How well do first-principles methods describe Mn3AlC (Pm-3m)?

Heat capacity at 300 K. Calculations give 106.5 J/(K mol Mn3AlC) with r2SCAN, quasi-harmonic to first order, at constant pressure, with the electrons' part, if any and 103.5 J/(K mol Mn3AlC) with PBEsol, quasi-harmonic to first order, at constant pressure, with the electrons' part, if any. Measurements give 124.4 J/(mol K) (heat capacity, 305.15 K).

Net moment. Calculations give 1.57 μB/atom with revTPSS, 0.798 μB/atom with AM05, 0 μB/atom with DFT (r2SCAN), 0.749 μB/atom with DFT (PBEsol), 0.778 μB/atom with DFT (PBE), 0.731 μB/atom with WC, 1.868 μB/atom with r2SCAN+rVV10, 1.516 μB/atom with rSCAN, 0.798 μB/atom with DFT-LDA, 1.203 μB/atom with optB88-vdW, 0.773 μB/atom with PW91, 0.787 μB/atom with revPBE, 1.262 μB/atom with TPSS and 0.792 μB/atom with RPBE. In the lab it is 0.726 μB (saturation moment per atom, powder, 77 K, Faraday balance), 0.756 μB (saturation moment per atom) and 0.72 μB/atom (extrapolated to 0 K, from the saturation magnetisation, on an induction-melted alloy).

Lattice constant a. Calculations give 3.8 Å with DFT (PBE), 3.758 Å with DFT (PBEsol) and 3.958 Å with DFT (r2SCAN). In the lab it is 3.869 Å (powder, X-ray diffraction), 3.856 Å (cubic antiperovskite), 3.87 Å (perovskite, carbon content x about 1 to 1.2) and 3.872 Å (E2_1).